DFT-r2SCAN run on GeS2 in I-42d, at 600 K finished: phonon frequency below which 50% of the heat is carried = 51 cm-1, phonon frequency below which 90% of the heat is carried = 129 cm-1
DFT-r2SCAN run on Ag₂SbO₄ in No. 91, Mössbauer signal from 121Sb nuclei finished: δIS (Sb, rel. to InSb) = 7.12 mm/s, Sb quadrupole coupling constant = 2.07 mm/s, EFG tensor eigenvalue Vzz for Sb = -4.71 ×10²¹ V/m², electric field gradient asymmetry η at the antimony nucleus = 0.76
DFT-r2SCAN run on wurtzite beryllium telluride in No. 186, temperature: 300 finished: r2SCAN BTE lattice thermal conductivity along c at 300 K = 58.16 W m-1 K-1
r2SCAN+rVV10 run on Rh(001) in contact with Zr-terminated CaZrO₃(010) finished: metal–substrate distance = 2.04 Å
DFT-r2SCAN run on Rb₂GeO₂S in No. 2 finished: calculated energy gap = 3.47 eV
r2SCAN+rVV10 shifted to the HSE06 gap run on C₁₇H₁₃AgClN₃O₄S in No. 2 finished: photon energy hν at the 1 per micron onset of direct absorption = 2.76 eV, calculated absorption onset relative to the band gap = 0.02 eV, photon energy hν at the 10 per micron onset of direct absorption = 3.27 eV, 589 nm absorption coefficient due to k-conserving transitions = 0.00 per μm, photovoltaic efficiency limit of a 0.5 μm film from direct optical transitions = 5.4 %
DFT-r2SCAN run on half-Heusler ZrPtSn finished: max. thickness-shear k² = 0.0 %, highest e31,f of a substrate-clamped film = 0.02 C/m2, maximum piezoelectric energy-harvesting FOM (e31,f)²/(ε_0ε_r) = 0.0 GPa
r2SCAN+rVV10 run on CsAs₂Se₃ in No. 62 finished: shortest As–Se bond length = 2.35 Å, shortest Cs–Se bond length = 3.56 Å
SevenNet-0+D3(BJ) (machine-learned potential) run on AuCdI₃ in No. 12 (remark: doubtful: it relaxed to a cell whose proportions differ from the given one's by over 8%; without LO-TO splitting) finished: top zone-centre optical mode = 140 cm-1
DFT (LDA) run on IrRhCoCu in No. 156, spins parallel finished: magnetic moment = 0.63 μB per atom
DFT-r2SCAN run on Pb2CdSnSe4 in R3m, (11-20) surface, 6.3 Å film finished: surface electron affinity (EA) = 4.35 eV
DFT-r2SCAN run on Pu₂AsO₂ in No. 164 finished: shortest Pu–O bond length = 2.34 Å, shortest Pu–As bond length = 2.96 Å
DFT-r2SCAN run on Hf₆Sn₂Ge in No. 189 finished: shear modulus = 71.2 GPa, tensile modulus = 181 GPa, Poisson's ratio ν = 0.27, mass density = 12.1 g/cm3, bulk modulus of elasticity = 128 GPa, universal anisotropy index A^U = 0.20
DFT-r2SCAN run on ScIn₂GaN₄ in No. 12, +3% biaxial strain in the (010) plane finished: lowest zone-center optical phonon frequency (negative if imaginary) = -103.6 cm-1
r2SCAN+U run on MgNiSi₂O₆ in No. 14 finished: largest site-resolved magnetic moment = 1.72 μB, μ0M = 0.00 T, energy change from FM to the most stable non-FM ordering = -1 meV per magnetic atom
BEEF-vdW run on CaMg₅ZnCu in No. 12 finished: DOS near EF (about ±0.4 eV) = 0.460 states/eV per atom
an estimate of Ce³⁺'s light (PBEsol ΔSCF and a learned potential's force constants, scaled to measurement) run on YMgPO₂N₂ in No. 62 finished: estimated Ce³⁺ 5d→4f emission energy = 2.68 eV
r2SCAN+rVV10 with HSE06 band edges run on AgCuAl2Te4 in I-42m, Ag on Cu's site, in the growth that favours it most finished: formation energy with the Fermi level at midgap = 0.17 eV
r2SCAN+U+rVV10 run on LiTlFeBr₄ in No. 82 finished: spacing between the uppermost valence band and the next one of like spin = 0.19 eV
DFT-r2SCAN run on Ca₂ZnMoO₆ in No. 14 finished: optical dielectric constant = 5.03, ε_ion = 28.3, refr. index = 2.24, birefringence Δn = 0.038, reflectance R (hν < Eg) = 0.147, clamped-ion polarisability = 15.8 Å³ per formula unit
HLE17 run on Cs₂MgI₃Cl in No. 71 (remark: doubtful) finished: directionally averaged hole effective mass (harmonic mean) = 6.374 m₀
r2SCAN shifted to the HSE06 gap run on ordered K₀.₇₅Li₀.₂₅Si in No. 62 finished: calculated absorption onset relative to the band gap = 0.10 eV, photon energy hν at the 10 per micron onset of direct absorption = 2.43 eV, 589 nm absorption coefficient due to k-conserving transitions = 0.00 per μm, photovoltaic efficiency limit of a 0.5 μm film from direct optical transitions = 17.5 %
r2SCAN+rVV10 run on WMoN₄H₄ in No. 187 finished: mass density = 7.05 g/cm3, decomposition energy ΔEd (compound minus competing phases) = 0 meV atom⁻¹, atomisation energy per atom = 4.86 eV per atom
DFT (LDA) run on NbW₃S₂Se₆ in No. 44, neutral Se(W) (next to 4 S and 2 Se), 24-atom cell, from the pure elements (remark: doubtful: it includes the strain energy of another functional's geometry) finished: formation energy = 3.95 eV
DFT-PBEsol run on ZnSiCS in P3m1 finished: ε∞ (isotropic average) = 7.817, long-wavelength index of refraction (isotropic average) = 2.796
r2SCAN+rVV10 run on Sr₂CaSnSe₄ in No. 10, at 300 K finished: κph ∥ a = 2.2 W m-1 K-1, lattice thermal conductivity κl in the b direction = 2.6 W m-1 K-1, c-axis phonon thermal conductivity kph = 2.3 W m-1 K-1
PET-OMAD-S (machine-learned potential) run on SnGeSi₄ in No. 156 finished: polycrystalline shear modulus in the Voigt-Reuss-Hill approximation = 38.68 GPa, E_Hill = 98.48 GPa, elastic tensor component C11 = 130.8 GPa, elastic tensor component C12 = 44.72 GPa, elastic tensor component C13 = 39.87 GPa, elastic tensor component C33 = 141.0 GPa
DFT-r2SCAN run on Ca₅Al₉ in No. 166 finished: E_form = -0.34 eV per atom
DFT-r2SCAN run on Y₃ReB₇ in No. 63 finished: elastic constant C11 = 345 GPa, elastic constant C12 = 84.0 GPa, elastic constant C13 = 89.7 GPa, elastic constant C22 = 324 GPa, elastic constant C23 = 88.8 GPa, elastic constant C33 = 384 GPa
r2SCAN+rVV10 run on In7AlP8 in F-43m, at 600 K finished: phonon frequency below which 50% of the heat is carried = 42 cm-1, phonon frequency below which 90% of the heat is carried = 78 cm-1
DFT-r2SCAN run on c-silicon, (Oᵢ + Au(Si)) complex finished: (+1/0) donor level above the valence band = 0.14 eV, acceptor ionization energy (0/-1) = 0.53 eV
DFT-r2SCAN run on dolomite-type SrSn(BO₃)₂, (101̄4) surface, top layer O, then O and B finished: surface formation energy = 0.86 J m-2